Calculated properties

PBE run on TaAgCo2 (space group P4/mmm) finished: bulk modulus K = 206 GPa
r2SCAN+rVV10 run on YAu2 (space group I4/mmm) finished: net magnetic moment μ = 0.00 μB/atom
r²SCAN run on Cr3Zn2C (space group P4132) finished: net magnetic moment μ = 0.40 μB/atom
r²SCAN run on KFeCuAs2 (space group I-4m2) finished: bulk modulus K = 35 GPa
HSE06 run on AgNO3 (space group R-3c) finished: volume per atom = 13.9 Å3/atom [expt.: AgNO3 (Pbca): volume = 12.97 Å³/atom (diffraction)]
LDA run on Ge8Si7C (space group Cm), -1.6% uniaxial strain along [001] finished: volume per atom = 19.3 Å3/atom
r2SCAN+rVV10 run on BaSrTiSnO6 (space group Pmm2) finished: mass density = 6.22 g cm⁻³, energy relative to competing phases = 20 meV/atom, cohesive energy (E_coh) = 5.99 eV per atom
LDA run on hafnium disulfide, freestanding sheet, two layers, parallel, S over S finished: binding energy per unit area between the two layers = 0.100 J/m^2